Calculated properties

[AM05] CsRb2MnO4 (space group I-42m), at 1 gigapascals: calculated band gap = 1.14 eV
[HISS] C6H12N2S4 (space group P-1): calculated band gap = 1.56 eV
[HSE06] WSiO5 (space group C2/c): calculated band gap = 3.91 eV
[HSE06] KLiBaZnF6 (space group F-43m): calculated band gap = 8.29 eV
[HISS] Sn3STe2 (space group C2/m), at the lattice parameters of Ge3STe2: calculated band gap = 0.00 eV
[GFN1-xTB (tight binding)] ZrSe3 (space group P21/m), +1% (001) biaxial strain: calculated band gap = 0.16 eV [lab value: unstrained ZrSe3 (ZrSe3 type, P21/m): optical gap = 1.25 eV]
[r2SCAN+rVV10] Si4H8N2S2 (space group C2/c): calculated band gap = 3.39 eV
[r2SCAN+D3(BJ)-ATM] BaSr3Pt4Te4 (space group C2/m), -0.5% [010] uniaxial strain: calculated band gap = 0.00 eV
[r2SCAN+rVV10] MgZnSnO4 (space group Imma): calculated band gap = 2.80 eV
[HSE06] RaSi5PN9 (space group Pmn21): calculated band gap = 4.71 eV
[r²SCAN] Co2FeGa (space group Fm-3m): calculated band gap = 0.00 eV [lab value: band gap = 0 eV (metallic, no gap)]
[HSE06+D3] NaAsS2 (space group P21/c): calculated band gap = 2.03 eV [lab value: band gap = 2.23 eV]
[HSE06] Cs2UTe3 (space group C2/m): calculated band gap = 1.80 eV
[HSE06] NaCl3 (space group R-3m), -1% uniaxial strain along [1-100]: calculated band gap = 3.65 eV
[r²SCAN] Pt3AuSn6 (space group R-3m): calculated band gap = 0.00 eV
[HSE06] C6H4Cl4GaNSTe (space group P-1): calculated band gap = 1.58 eV